DFT results

According to vdW-DF3-opt2, TiNbSb (I4mm, tetragonal) has a volume per atom of 18.4 Å^3/atom.
At the DFT (LDA) level, Ba$_2$BiSbO$_6$ (R$\bar{3}$, rhombohedral) shows a volume per atom of 15.1 Å^3/atom. Experimentally, Ba2BiSbO6 (R-3) has a volume of 15.66 Å³/atom (diffraction).
According to PET-OMat-S (machine-learned potential), Ag$_4$Au$_5$Mn (P2/m, monoclinic) (remark: not the ground state) has a volume per atom of 17.6 Å^3/atom.
According to DFT-r2SCAN, Sr$_2$TaN$_3$ (C2/c, monoclinic) has a volume per atom of 17.8 Å^3/atom. In experiments on Sr2TaN3 (C2/c), the volume is 17.68 Å³/atom (diffraction).
At the DFT-r2SCAN level, K2Cu2HfS4 (C2/m) shows a volume per atom of 20.6 Å^3/atom.
According to DFT-r2SCAN, BaCaAl$_2$ (Cmcm, orthorhombic) has a volume per atom of 37.4 Å^3/atom.
At the r2SCAN+rVV10 level, HgCdSe$_2$ (P3m1, trigonal) shows a volume per atom of 28.7 Å^3/atom.
According to DFT-r2SCAN, BaMgAgGa (R3m) (at 6 GPa) has a volume per atom of 24.9 Å^3/atom.
At the PET-OMat-S (machine-learned potential) level, Rh$_4$NiPtAl$_6$ (I4/mmm, tetragonal) shows a volume per atom of 13.5 Å^3/atom.
At the DFT (LDA) level, TaV3C4 (Pm-3m) shows a volume per atom of 9.2 Å^3/atom.
At the DFT-r2SCAN level, CoVO$_4$ (Cmcm, orthorhombic) shows a volume per atom of 10.6 Å^3/atom.
At the r2SCAN+U level, CoF2 (P42/mnm) shows a volume per atom of 11.7 Å^3/atom. In experiments on it, the volume is 11.68 Å³/atom (diffraction).